Simulation summary

According to DFT-r2SCAN, Cu₂Pd₆Mg [P4₂/mnm] has a permittivity at 633 nm (ε1) of -10 and a permittivity at 633 nm (ε2) of 17. At the DFT-r2SCAN level, CaNaB₄C₄ [I422] shows a volume of 10.6 Å³ per atom. According to DFT-HSE06, the (100) face of Zn₃CdTe₄ [P4̄3m] (terminated by a half layer of Zn, with 2 Te beneath, from the bulk band edges) has a surface ionization energy of 5.47 eV. At the PET-OMat-S (machine-learned potential) level, Cu₂AuMg₃ [P3̄m1] shows an elastic constant C44 of 27.81 GPa, a Poisson's ratio (Hill average) of 0.307, a longitudinal speed of sound in a polycrystal of 4.080 km/s, a transverse speed of sound in a polycrystal of 2.151 km/s and an elastic Debye temperature of 281.8 K. At the r²SCAN+rVV10 level, NpTl₂GeS₄ [P2/m] shows an energy above hull of 78 meV/atom, a cohesive energy of 4.17 eV/atom, a density of 6.98 g/cm³ and a formation energy with spin-orbit coupling of -0.881 eV/atom. At the r²SCAN with HSE06 band edges level, a substitutional Br impurity at the S site in CoAsS (cobalt arsenic sulfide) [Pmn2₁] (at the allowed chemical potentials that minimize its formation energy) (remark: further charges may be stable) shows a formation energy with Fermi level at valence band top (charge +1) of 1.46 eV and a formation energy with Fermi level at valence band top (charge 0) of 2.26 eV. At the DFT-r2SCAN level, GaHfRu₂ [Fm3̄m] shows an energy of formation of -0.64 eV per atom. At the SCAN+rVV10 level, AlGa₇Sb₈ [R3m] (remark: doubtful: it includes the strain energy of another functional's geometry) shows an energy of formation of -0.13 eV per atom. At the r²SCAN+rVV10 level, La3Y2ScTe6 [C2/m] shows a states at Fermi level with spin-orbit coupling of 0.66 per eV per atom. At the HSE06 + spin-orbit coupling level, conduction electrons in SnHgCu₂Se₂S₂ [Fmm2] shows a Seebeck coefficient at 600 K (doping 1e+18 per cm³) of -291 μV/K, a Seebeck coefficient at 600 K (doping 1e+19 per cm³) of -129 μV/K and a Seebeck coefficient at 600 K (doping 1e+20 per cm³) of -54 μV/K. At the DFT-r2SCAN level, Sn₂Co₃CuS₈ [Imm2] (remark: metallic, and in good metals electrons carry most of the heat) shows a bulk over shear modulus of 1.81, a longitudinal sound speed of 5.64 km/s, a transverse sound speed of 3.18 km/s, a mean sound speed of 3.54 km/s, a Debye temperature of 404 K and a minimum lattice thermal conductivity of 0.98 W/(m K). At the DFT-r2SCAN level, ZrSmF₇ [P2₁] shows a volume of 16.2 Å³ per atom. Experimentally, it has a volume of 15.87 Å³/atom (diffraction).